Q: What does r²SCAN give for Zn2Ti3O in P4132?
A: The log moment slope with log volume is 2.14 and the hydrostatic bulk modulus is 153 GPa.

Q: What does r²SCAN give for Al2Ga2CaSr in P-3m1?
A: The states at the Fermi level per eV per atom of its element (Sr 4d) is 0.29, the states at the Fermi level per eV per atom of its element (Ca 3d) is 0.25, the states at the Fermi level per eV per atom of its element (Ga 4s) is 0.004, the states at the Fermi level per eV per atom of its element (Ga 4p) is 0.41 and the states at the Fermi level per eV per atom of its element (Al 3p) is 0.16.

Q: What does r2SCAN+U give for FeV3O8 in Cm?
A: The electron density of states mass is 24 m_e, the effective density of conduction states at 300 K is 2.9e+21 per cm³, the distance to the next conduction band of its spin is 0.12 eV, the hole mass is 11 m_e, the hole density of states mass is 11 m_e and the effective density of valence states at 300 K is 8.9e+20 per cm³.

Task: estimate the r2SCAN with HSE06 band edges result for the point defect Li_Zn in Zn3Ag2F8 in C2/m (Wyckoff position 2a at (0, 0, 0), chemical potentials most favourable to the defect) (remark: further charges may be stable; Its formation energy is below zero at every Fermi level, so either the crystal takes up this defect in bulk, or a competing phase that would limit it isn't listed).
Answer: formation energy with Fermi level at valence band top (charge 0) -0.72 eV and formation energy with Fermi level at valence band top (charge -1) 1.38 eV

Task: estimate the r²SCAN result for ThMgIr2H6 in R-3m.
Answer: hole mass (in the ab plane) 0.36 m_e and hole mass (along c) 0.53 m_e

Q: What does GGA-PBEsol give for ZrAl2BaO6 in P4/mmm?
A: The calculated smallest direct gap is 2.124 eV.

Task: estimate the HSE06 result for the (311) face of ZrMnSr2O6 in Fm-3m (top layer SrO (out of SrO3), then Mn, from the bulk band edges).
Answer: surface electron affinity 1.65 eV

Task: estimate the revPBE+D3 result for Cs3Bi2Br9 in P-3m1.
Answer: lattice constant a 8.033 Å and lattice constant c 9.944 Å
When Cs3Bi2Br9 (P-3m1) is measured, a = 7.967, c = 9.842 Å (layered vacancy-ordered perovskite, 300 K, powder XRD).

Task: estimate the GGA-PBEsol result for AlAuInCa in Cmc21.
Answer: lowest optical phonon at the zone centre (negative if imaginary) 69.16 cm⁻¹, electron-phonon coupling constant λ 0.262 and electrons' mean free path at 300 K 14.05 nm

Task: estimate the r²SCAN result for the (0001) face of PtSrAs in P63/mmc (top layer a half-occupied layer of Sr, then PtAs).
Answer: tensile surface stress averaged over directions -0.3 N/m

Task: estimate the vdW-DF-C09 result for Ag2AuPt in R-3m ((1,1) superlattice).
Answer: volume 16.3 Å³/atom

Q: What does r2SCANh give for Nb3LiO5F6 in C2/c?
A: The net moment is 0.00 μB/atom.

Q: What does r2SCAN with HSE06 band edges give for Ho on Mg's site in Mg8B5N10I in Imma (site 8i at 0.2 0.25 0.03, in the growth that favours it most) (remark: further charges may be stable)?
A: The formation energy with Fermi level in mid gap is 0.34 eV.

Q: What does r²SCAN give for FeY2Li2S5 in P-1?
A: The largest atomic moment is 3.06 μB, the magnetisation is 0.00 T, the size of the spin polarisation at Fermi level is 0.00 % and the lead of parallel spins over the best other order is -171 meV per magnetic atom.

Task: estimate the r2SCAN+rVV10 result for amorphous (In2O3)0.299(Ga2O3)0.194(SnO2)0.343(ZnO)0.164 (remark: a learned potential made the glass).
Answer: harmonic heat capacity (500 K) 0.465 J/(g K) and harmonic heat capacity (600 K) 0.479 J/(g K)

Task: estimate the r²SCAN result for Sn3GaCu4Ca2 in P-4m2.
Answer: states at the Fermi level 0.37 per eV per atom

Q: What does r2SCAN+rVV10 give for the orthorhombic BaTiO3 (010)/TiS3 (001) interface?
A: The work of separation is 0.327 J/m², the shortest distance across is 2.79 Å and the interface dipole is 0.0782 eV.

Q: What does r²SCAN give for MnCu3 in Pmmn?
A: The states at the Fermi level per eV per atom of its element (Mn 3d) is 0.36 and the states at the Fermi level per eV per atom of its element (Cu 3d) is 0.081.

Task: estimate the r2SCAN+rVV10 result for P-3m1 Pr2O2Se(0001) on R-3m Sb2Te2Se(0001).
Answer: work of separation 0.455 J/m², shortest distance across 3.48 Å and interface dipole -0.132 eV

Q: What does r²SCAN give for CsSbClF3 in I-42m?
A: The electronic permittivity is 2.74, the ionic permittivity is 10.7, the refractive index is 1.65, the birefringence is 0.188, the reflectance below the gap is 0.061 and the electronic polarisability is 12.6 Å³ per formula unit.

Task: estimate the r²SCAN result for interstitial C diffusion in hexagonal lanthanum sesquioxide (charge state -2) (remark: this method missed its lab check).
Answer: migration barrier (within the (0 0 1) plane) 1.96 eV

Q: What does HSEsol give for SnAl2Mn3 in Cmmm?
A: The calculated band gap is 0.00 eV.

Q: What does GGA-PBEsol give for Pb2SeTe in P3m1 (under 0.5 GPa pressure) (remark: without LO-TO splitting)?
A: The top optical phonon is 142 cm-1.

Q: What does r²SCAN give for Au4PdCa in F-43m?
A: The mean Bader basin volume (Ca) is 13.1 Å³, the mean Bader basin volume (Pd) is 21.6 Å³ and the mean Bader basin volume (Au) is 20.3 Å³.

Task: estimate the HSE06 result for Na4Cd2SnSiS8 in P1.
Answer: calculated least direct gap 3.49 eV

Q: What does r²SCAN give for Sn3Ru4Nb in I4/mmm?
A: The states at the Fermi level per eV per atom of its element (Nb 4d) is 0.35, the states at the Fermi level per eV per atom of its element (Ru 4d) is 0.40, the states at the Fermi level per eV per atom of its element (Sn 5s) is 0.055 and the states at the Fermi level per eV per atom of its element (Sn 5p) is 0.10.

Task: estimate the r2SCAN+U+rVV10 result for CrHgCsBr6 in P312.
Answer: electron mass (in the ab plane) 23 m_e and electron mass (along c) 20 m_e

Task: estimate the r²SCAN result for the (10-10) surface of SmRu2 in P63/mmc (ending in Sm2Ru over 2 Ru).
Answer: outer atoms move out from slab middle (Sm) 0.19 Å and outer atoms move out from slab middle (Ru) -0.11 Å

Q: What does vdW-DF give for Ca2La4Sn2CN in I4/mmm?
A: The density of states within about 0.4 eV of the Fermi level is 0.362 states/eV per atom and the highest zone-centre vibration of the computed cell is 389.8 cm⁻¹.

Q: What does r2SCAN+rVV10 shifted to the HSE06 gap give for Rb2PbMgCl6 in Fm-3m?
A: The refractive index at long wavelengths is 1.76, the electronic permittivity is 3.11, the refractive index at 589 nm is 1.80, the Abbe number is 29, the onset of direct absorption at 1 per μm is 5.13 eV and the calculated onset above band gap is 0.34 eV.

Task: estimate the r²SCAN result for Ni3Ge2 in Cmcm (remark: metallic, and in good metals electrons carry most of the heat).
Answer: bulk over shear modulus 2.72, longitudinal sound speed 5.45 km/s, transverse sound speed 2.71 km/s, mean sound speed 3.04 km/s, Debye temperature 387 K and minimum lattice thermal conductivity 1.1 W/(m K)

Q: What does HSE06 give for Sc4TeS5 in C2/m (temperature: 300)?
A: The lattice thermal conductivity along c at 300 K by the Boltzmann equation in HSE06 is 2.68 W/(m K).